Simulation summary

| formula | symmetry | experimental value | method | result |
|---|---|---|---|---|
| wadsleyite-type cobalt(II) orthosilicate | - | refractive index 1.93 (beta (modified spinel), at 589 nm, middle principal value) | r²SCAN+U shifted to the HSE06 gap | long-wavelength refractive index 1.88; high-frequency relative permittivity 3.55; RI at 589 nm 1.92; birefringence Δn at long wavelengths 0.028; 589 nm birefringence 0.032; reciprocal dispersive power 39 |
| iron trigallide | P4₂/mnm, no. 136 | - | r²SCAN shifted to the HSE06 gap | long-wavelength refractive index 4.22; high-frequency relative permittivity 17.8; RI at 589 nm 4.59; birefringence Δn at long wavelengths 0.044; 589 nm birefringence 0.744; threshold energy for direct absorption of 1 per micrometer 1.59 eV |
| K3NaSn2O6 | C2/m | - | r²SCAN shifted to the HSE06 gap | long-wavelength refractive index 1.79; high-frequency relative permittivity 3.19; RI at 589 nm 1.82; birefringence Δn at long wavelengths 0.037; 589 nm birefringence 0.040; reciprocal dispersive power 37 |
| KLiIBr | P3m1 | - | r²SCAN shifted to the HSE06 gap with spin–orbit coupling | long-wavelength refractive index 1.69; high-frequency relative permittivity 2.85; RI at 589 nm 1.72; birefringence Δn at long wavelengths 0.016; 589 nm birefringence 0.020; reciprocal dispersive power 30 |
| Rb₂Fe₂O₉As₂ | Pnma, no. 62 | - | r²SCAN+U shifted to the HSE06 gap | long-wavelength refractive index 1.79; high-frequency relative permittivity 3.20; RI at 589 nm 1.84; birefringence Δn at long wavelengths 0.052; 589 nm birefringence 0.069; reciprocal dispersive power 21 |
| UCs₃I₂Cl₆ | C2/m, no. 12 | - | r²SCAN+U shifted to the HSE06 gap | long-wavelength refractive index 1.79; high-frequency relative permittivity 3.21; RI at 589 nm 1.76; birefringence Δn at long wavelengths 0.142; 589 nm birefringence 0.263; threshold energy for direct absorption of 1 per micrometer 1.73 eV |
| orthorhombic ZnSb | Pbca | refractive index 4.51 (single crystal, along a, polarised mid-infrared interference fringes) | r²SCAN+rVV10 shifted to the HSE06 gap | long-wavelength refractive index 4.33; high-frequency relative permittivity 18.8; RI at 589 nm 5.29; birefringence Δn at long wavelengths 0.909; 589 nm birefringence 2.237; threshold energy for direct absorption of 1 per micrometer 0.83 eV |
| Ag₃TeSe₃Br | R3m, no. 160 | - | r²SCAN+rVV10 shifted to the HSE06 gap | long-wavelength refractive index 2.69; high-frequency relative permittivity 7.21; RI at 589 nm 3.30; birefringence Δn at long wavelengths 0.218; 589 nm birefringence 0.522; threshold energy for direct absorption of 1 per micrometer 1.98 eV |